DFT results

Formula	Space group	measured	Method	Result
CuPt-ordered Ga2PAs	R3m	GaP0.5As0.5 (alloy, F-43m): linear thermal expansion coefficient 5.91 10⁻⁶/K (lattice constant measurements)	r²SCAN	frequency of the lowest Γ-point optical mode (negative values denote imaginary frequencies) 74.37 1/cm; mean linear expansion coefficient α at 300 K 5.988 ppm/°C; in-plane (⊥ c) coefficient of linear thermal expansion at 300 K 6.008 ppm/°C; αc at 300 K 5.949 ppm/°C; macroscopic Grüneisen parameter at 300 K 0.825; Cp at 300 K 90.36 J/(mol K)
AlSiCN	P3m1	-	PET-OMAD-S (machine-learned potential)	frequency of the lowest Γ-point optical mode (negative values denote imaginary frequencies) 234.3 1/cm; mean linear expansion coefficient α at 300 K 2.725 ppm/°C; in-plane (⊥ c) coefficient of linear thermal expansion at 300 K 2.104 ppm/°C; αc at 300 K 3.969 ppm/°C; macroscopic Grüneisen parameter at 300 K 0.697; Cp at 300 K 58.76 J/(mol K)
AgCu2Al	P4/mmm	-	GGA-PBEsol	frequency of the lowest Γ-point optical mode (negative values denote imaginary frequencies) 88.20 1/cm; mean linear expansion coefficient α at 300 K 16.10 ppm/°C; macroscopic Grüneisen parameter at 300 K 2.263; Cp at 300 K 98.08 J/(mol K); entropy at 298.15 K 138.56 J/(mol K)
CdAs2	I4122	-	r²SCAN	frequency of the lowest Γ-point optical mode (negative values denote imaginary frequencies) 51.59 1/cm; mean linear expansion coefficient α at 300 K 8.635 ppm/°C; macroscopic Grüneisen parameter at 300 K 0.732; Cp at 300 K 71.73 J/(mol K); entropy at 298.15 K 117.96 J/(mol K)
RuAl2	I4/mmm	RuAl2 (orthorhombic TiSi2 type, Fddd): heat capacity 62.01 J/(mol K) (ceramic, 300 K, laser flash)	r²SCAN	frequency of the lowest Γ-point optical mode (negative values denote imaginary frequencies) 259.5 1/cm; mean linear expansion coefficient α at 300 K 7.540 ppm/°C; in-plane (⊥ c) coefficient of linear thermal expansion at 300 K 6.350 ppm/°C; αc at 300 K 9.920 ppm/°C; macroscopic Grüneisen parameter at 300 K 1.621; Cp at 300 K 64.71 J/(mol K)
B19 VPt	Pmma	-	GGA-PBEsol	frequency of the lowest Γ-point optical mode (negative values denote imaginary frequencies) 94.56 1/cm; mean linear expansion coefficient α at 300 K 7.968 ppm/°C; macroscopic Grüneisen parameter at 300 K 2.205; Cp at 300 K 48.74 J/(mol K); entropy at 298.15 K 63.64 J/(mol K)
PdCuSb2	P-3m1	-	GGA-PBEsol	frequency of the lowest Γ-point optical mode (negative values denote imaginary frequencies) 93.75 1/cm; mean linear expansion coefficient α at 300 K 13.14 ppm/°C; in-plane (⊥ c) coefficient of linear thermal expansion at 300 K 13.87 ppm/°C; αc at 300 K 11.69 ppm/°C; macroscopic Grüneisen parameter at 300 K 1.998; Cp at 300 K 100.08 J/(mol K)
Ga2Al2N3As	Cmm2	-	PET-OMAD-S (machine-learned potential)	frequency of the lowest Γ-point optical mode (negative values denote imaginary frequencies) 128.0 1/cm; mean linear expansion coefficient α at 300 K 4.883 ppm/°C; macroscopic Grüneisen parameter at 300 K 0.865; Cp at 300 K 154.08 J/(mol K); entropy at 298.15 K 149.84 J/(mol K)
full-Heusler HfRu2Sn	-	-	GGA-PBEsol	frequency of the lowest Γ-point optical mode (negative values denote imaginary frequencies) 160.7 1/cm; mean linear expansion coefficient α at 300 K 6.796 ppm/°C; macroscopic Grüneisen parameter at 300 K 1.862; Cp at 300 K 95.60 J/(mol K); entropy at 298.15 K 128.64 J/(mol K)
Ti3Cu	P4/mmm	-	GGA-PBEsol	frequency of the lowest Γ-point optical mode (negative values denote imaginary frequencies) 142.1 1/cm; mean linear expansion coefficient α at 300 K 9.777 ppm/°C; macroscopic Grüneisen parameter at 300 K 1.438; Cp at 300 K 96.88 J/(mol K); entropy at 298.15 K 125.40 J/(mol K)
AgIn2	Fm-3m	-	GGA-PBEsol	frequency of the lowest Γ-point optical mode (negative values denote imaginary frequencies) 106.4 1/cm; mean linear expansion coefficient α at 300 K 19.56 ppm/°C; macroscopic Grüneisen parameter at 300 K 1.953; Cp at 300 K 76.59 J/(mol K); entropy at 298.15 K 141.45 J/(mol K)
ZrSn2O6	P-31m	-	r²SCAN	frequency of the lowest Γ-point optical mode (negative values denote imaginary frequencies) 110.7 1/cm; mean linear expansion coefficient α at 300 K 4.167 ppm/°C; macroscopic Grüneisen parameter at 300 K 0.968; Cp at 300 K 170.01 J/(mol K); entropy at 298.15 K 157.05 J/(mol K)